Computed values

crystal; symmetry; system; method; remark; result; lab value
Sc3PtAu2; P-3m1; -; DFT-r2SCAN; -; D(E) averaged from about 0.4 eV below to about 0.4 eV above EF 0.624 states/eV per atom; -
Ni2BeGa; Fm-3m; -; DFT-r2SCAN; -; "signed spin polarisation of the current (majority +, minority −) 0.0 %; lowest intraband plasma frequency over all polarization directions 7.17 eV; intraband plasma frequency maximised over crystal directions 7.17 eV; resistivity–mean free path product 6.4 10⁻¹⁶ Ω m²; best-axis ρλ product 6.4 10⁻¹⁶ Ω m²; resistivity × electron MFP, worst axis 6.4 10⁻¹⁶ Ω m²"; -
magnesium difluoride; C2/m; -; DFT-HSE06; -; "calculated minimum direct band gap 9.01 eV; ρ 2.70 g/cc"; "MgF2 (P42/mnm): optical gap = 11.8 eV (single crystal, approximate one-photon absorption edge); MgF2 (sellaite, P42/mnm): density = 3.15 g/cm³ (given as specific gravity)"
BaPb3Se4; Pm-3m; -; DFT-HSE06; doubtful: it includes the strain energy of another functional's geometry; mixing enthalpy with respect to Fm-3m BaSe and Fm-3m PbSe 40.03 meV per atom; -
potassium calcium trifluoride; Pm-3m; -; DFT-PBEsol; -; "ρ 2.649 g/cc; average nearest-neighbour interatomic distance 2.384 Å; cell parameter a 4.403 Å; average nearest-neighbor distance at the 6-coordinate Ca site 2.201 Å"; KCaF3 (Pnma): density = 2.67 g/cm³ (single crystal, laser host, lightly Yb-doped)
CaHg2B6O12; C2; -; DFT-HSE06; -; net magnetic moment μ 0.00 μB per atom; -
K2HfF6; P-3; -; r2SCAN+rVV10; -; "min ω_opt(Γ) 66 cm-1; highest zone-centre vibrational frequency including the LO shift 598 cm-1"; -
LiMoP2O7; P1; -; r2SCAN+U; the magnetic order is undecided; "largest local moment 1.75 μB; saturation magnetization 0.26 T; energy by which FM order is favored over the best competing order -0.1 meV per magnetic atom"; -
CdZnSe2; P-4m2; -; r2SCAN+SOC; doubtful: it includes the strain energy of another functional's geometry; E_f -0.78 eV/atom; -
Li3VS4; P-43m; -; r2SCAN+rVV10; -; "ρ 1.64 g/cc; decomposition energy (negative if stable) 33 meV per atom; crystal binding energy relative to isolated atoms 3.99 eV/atom"; -
WZ aluminium arsenide; -; -; DFT-PBEsol; -; "aggregate shear-wave velocity VS 3.208 km s⁻¹; elastic-constant Debye temperature TD 374.5 K"; AlAs (sphalerite, F-43m): Debye temperature = 417 K
CsTaO3; Pmma; -; DFT-r2SCAN; -; "clamped-ion dielectric permittivity ε(∞) 3.49; min ω_opt(Γ) -93 cm-1; highest zone-centre vibrational frequency including the LO shift 943 cm-1"; -
K2LuF5; Cmcm; -; r2SCAN+rVV10; without LO-TO splitting; highest-frequency Γ mode without LO–TO splitting 477 cm-1; -
Rb2Pt4AgTl3; P-4m2; -; DFT-r2SCAN; -; "ρ 11.04 g/cc; crystal binding energy relative to isolated atoms 3.44 eV/atom; N(EF) 0.34 per eV per atom"; -
Na7Au3O2; I4/mmm; -; DFT-HSE06; -; calculated minimum direct band gap 1.90 eV; -
L10 PdAu; -; -; DFT-r2SCAN; -; ⟨vF⟩ 5.667 10⁵ m/s; -
gold monoselenide; C2/m; -; r2SCAN+D4; -; "sliding barrier ΔE_slide 4.88 meV/Å²; interlayer sliding barrier (at the harder gap if there are two) 4.88 meV/Å²"; -
CuScSe2; C2/m; neutral Se vacancy; DFT-r2SCAN; -; change in total supercell magnetisation on introducing a vacancy 0.00 μB; -
fluorite-type nickel disilicide; -; -; DFT-PBEsol; -; volume per atom 13.1 Å³ per atom; volume = 13.17 Å³/atom (diffraction)
Ga3Al2PSb3As; Cm; -; DFT-PBE; -; "average bond length from As to its 4 closest atoms 2.512 Å; average bond length from Sb to its 4 closest atoms 2.668 Å"; -
Rb4AgSnBi2; Pma2; -; r2SCAN+rVV10; -; volume per atom 40.4 Å³ per atom; -
Nowotny–Juza lithium zinc phosphide; -; -1.5% uniaxial strain along [111]; DFT-PBEsol; -; "lowest Γ-point phonon frequency excluding acoustic modes (imaginary reported as negative) 236.4 cm-1; Tr(κL)/3 at room temperature 10.35 W/mK; κL perpendicular to c at room temperature 10.07 W/mK; lattice thermal conductivity in the c direction at room temperature 10.92 W/mK; average κL at room temperature (isotopically pure) 10.58 W/mK"; -
Ni2In2Ga; P-3m1; -; DFT-r2SCAN; -; "ρ 8.56 g/cc; decomposition energy (negative if stable) 8 meV per atom; crystal binding energy relative to isolated atoms 3.67 eV/atom; N(EF) 0.28 per eV per atom"; -
B3N2P; I-4m2; -; GFN1-xTB (tight binding); -; lowest Γ-point phonon frequency excluding acoustic modes (imaginary reported as negative) 328.4 cm-1; -
Zr5NiSb9; P4/n; -; DFT-r2SCAN; -; "signed spin polarisation of the current (majority +, minority −) 0.0 %; lowest intraband plasma frequency over all polarization directions 1.24 eV; intraband plasma frequency maximised over crystal directions 3.31 eV; resistivity–mean free path product 30.5 10⁻¹⁶ Ω m²; best-axis ρλ product 22.4 10⁻¹⁶ Ω m²; resistivity × electron MFP, worst axis 107.8 10⁻¹⁶ Ω m²"; -
fluorite-type platinum dialuminide; -; +1.5% biaxial strain in the (110) plane; DFT-r2SCAN; doubtful; E(ε) − E(0) 4.370 meV per atom; -
zinc-blende boron monophosphide; F-43m; at 20 GPa; GFN1-xTB (tight binding); -; harmonic mean of the directional hole effective masses 0.245 m_e; -
ScNi2CuZn2; P6/mmm; -; DFT-r2SCAN; -; E_f -0.30 eV/atom; -
TiWIrAl; F-43m; -; DFT-r2SCAN; -; "lowest Γ-point phonon frequency excluding acoustic modes (imaginary reported as negative) 121.9 cm-1; electron-phonon coupling constant λ 0.736; electron mean free path at room temperature 2.427 nm"; -
osbornite (titanium(III) nitride); -; +2.4% uniaxial strain along [001]; MEAM (force field); -; volume per atom 9.7 Å³ per atom; unstrained TiN (Fm-3m): volume = 9.49 Å³/atom (diffraction)
strontium dibromide; Pmn21; -; DFT-r2SCAN; -; E_f -2.41 eV/atom; SrBr2 (P4/n): formation enthalpy = -2.47 eV/atom (298 K)
Mn2Cu2BeP2; Cmcm; -; r2SCAN+rVV10; -; volume per atom 12.2 Å³ per atom; -